DFT results

In experiments on Sm(SO4)(OH) (P21/c), the volume is 11.08 Å³/atom (100 K, diffraction). At the r2SCAN level, Sm(SO4)(OH) (P21/c) shows an atomic volume of 11.1 Å3/atom.
According to r2SCAN+SOC, Cu2HgO4 (I41/a) (remark: The undoped crystal's own electrons and holes change the coefficient by 10 μV/K or more up to 10²⁰ per cm³ at 600 K and up to 10²¹ at 900 K, and the second set's often at heavier doping and lower temperature too. Those values, of which some even have their sign reversed, hang on the gap, and on giving electrons and holes the same relaxation time. r2SCAN usually makes a gap too narrow. HSE06 gives these bands a gap of 1.58 eV) has an intrinsic a-axis conductivity normalised by the relaxation time τ at 300 K of 0.00076 ×10¹⁸ per Ω m s, an intrinsic a-axis conductivity normalised by the relaxation time τ at 600 K of 0.16 ×10¹⁸ per Ω m s, an intrinsic a-axis conductivity normalised by the relaxation time τ at 900 K of 1.2 ×10¹⁸ per Ω m s, a conductivity-to-relaxation-time ratio (undoped, c direction, 300 K) of 0.00051 ×10¹⁸ per Ω m s, a conductivity-to-relaxation-time ratio (undoped, c direction, 600 K) of 0.098 ×10¹⁸ per Ω m s and a conductivity-to-relaxation-time ratio (undoped, c direction, 900 K) of 0.71 ×10¹⁸ per Ω m s.
According to r2SCAN, tetragonal K₂HgSnSe₄ (I4̄2m, no. 121) has a rigidity modulus of 13 GPa and a Young's modulus of 33 GPa.
According to HSE06, triclinic MnSb₂H₄F₁₆ (P1̄, no. 2) has a calculated band gap Eg of 4.72 eV.